Measured properties

[measured] Sc2FeRuRh4B2 (P4/mbm, Z = 2, 298 K): unit cell volume = 263.9 Å³
[measured] PrBS3 (Pna21, 20 atoms per cell, single crystal, 300 K, single-crystal XRD): unit cell volume = 402.8 Å³
[measured] CdAl2Te4 (I-4, 14 atoms per cell): unit cell volume = 440.7 Å³
[measured] CuS (Cmcm, 24 atoms per cell, 8 K, diffraction): unit cell volume = 401 Å³
[measured] NaFeO2 (alpha, layered rhombohedral, R-3m, hexagonal axes, 12 atoms per cell, 298 K, hexagonal setting, powder neutron diffraction): unit cell volume = 127.5 Å³
[measured] EuTe (Fm-3m, Z = 4): unit cell volume = 288.8 Å³
[measured] InOF (Fddd, Z = 16, diffraction): unit cell volume = 599.1 Å³
[measured] InAs (sphalerite, F-43m, 8 atoms per cell, 298 K): unit cell volume = 222.4 Å³
[measured] Na2PtF6 (trigonal, P321, 27 atoms per cell): unit cell volume = 395.7 Å³
[measured] La3Li4Ge4 (Immm, 22 atoms per cell, single crystal, 200 K, single-crystal X-ray diffraction): unit cell volume = 469.2 Å³
[measured] Ru (hcp, P63/mmc, 2 atoms per cell, 298 K): unit cell volume = 27.11 Å³
[measured] CuMn2O4 (spinel, Fd-3m, Z = 8, 298 K): unit cell volume = 567.7 Å³
[measured] Ti5Si3 (Mn5Si3 type (D8_8), P63/mcm, 16 atoms per cell, exact alloy composition not known): unit cell volume = 249.1 Å³
[measured] C12H6BrO3 (P-1, Z = 2, 200 K, diffraction): unit cell volume = 508.7 Å³
[measured] NdS (Fm-3m, Z = 4): unit cell volume = 184.2 Å³
[measured] Sr2ScNiPO3 (P4/nmm, Z = 2, polycrystal, powder XRD): unit cell volume = 248.3 Å³
[measured] CaMg(CO3)2 (dolomite, R-3, hexagonal axes, 30 atoms per cell): unit cell volume = 323.8 Å³
[measured] Sn2Pd (I41/acd, Z = 16, diffraction): unit cell volume = 1026 Å³
[measured] Tb4CdNi (F-43m, 96 atoms per cell, Guinier powder X-ray diffraction): unit cell volume = 2479 Å³
[measured] Na2UW2O10 (P-1, Z = 2, diffraction): unit cell volume = 406 Å³
[measured] NbBi2O6 (Pbca, Z = 4, 295 K, diffraction): unit cell volume = 490.6 Å³
[measured] C6H11O2Br (P21/c, 80 atoms per cell, 200 K, diffraction): unit cell volume = 784.2 Å³
[measured] LiNbO3 (ferroelectric rhombohedral, R3c, hexagonal axes, 30 atoms per cell, hexagonal setting, X-ray powder diffraction): unit cell volume = 318.3 Å³
[measured] HoB4 (tetragonal, P4/mbm, Z = 4): unit cell volume = 201.3 Å³